First-principles data

* LaTi$_{x}$Co$_{1-x}$O$_{3}$ (x = 0.75) (Pnma), randomly substituted solid solution: r²SCAN+U ΔE$_{f}$ -3.41 eV per atom
* C15 Ru$_{2}$La (Fd-3m): MACE-MPA-0 (a learned potential that was trained on PBE), at its own relaxed structure and not DFT's average volume per atom 19.1 Å^3/atom [observed: volume 19.10 Å³/atom (diffraction)]
* In$_{2}$Ge$_{3}$N$_{4}$ (P2$_{1}$/m): r2SCAN density 6.08 g/cm³, energy relative to the most stable decomposition products 30 meV/atom, cohesive energy E$_{c}$ 4.05 eV per atom, total density of states (TDOS) at E$_{F}$ 0.10 per eV per atom
* ZnCdMg$_{2}$Se$_{4}$ (Cm), biaxially strained by -0.8% in the (001) plane: DD-r²SCANH calculated bandgap energy 3.24 eV
* ZrSeHI, nanosheet, double layer, interlayer rotation 180°, Se at the I top site: rev-vdW-DF2 interlayer binding energy of the bilayer 0.209 J m-2
* GaYF$_{6}$ (Fm-3m): SevenNet-0 (machine-learned potential) longitudinal sound velocity v$_{l}$ (polycrystalline) 6.582 km/s, transverse wave speed c$_{T}$ in a polycrystalline solid 3.346 km/s, Debye temperature from elastic constants 432.0 K
* CaHf2Zr3N6 (C2/m): r2SCAN C44 199 GPa, C55 161 GPa, C66 155 GPa, C15 22.5 GPa, C25 -13.7 GPa, C35 -7.1 GPa
* Ga$_{2}$MgSe$_{2}$S$_{2}$ (R-3m), vacant Mg site: r²SCAN+rVV10 with HSE06 band edges 0–0 transition energy for electron capture starting from charge state -1 1.13 eV, relaxation energy for electron capture in charge state -1 0.36 eV, mean phonon energy of the q → q − 1 electron-capture transition with q = -1 34 meV, lower bound on the HR factor for electron capture at charge -1 10.8, classical barrier for electron capture by multiphonon emission at a center of charge -1 0.41 eV, E$_{em}$ (radiative e⁻ capture, initial charge -1) 0.77 eV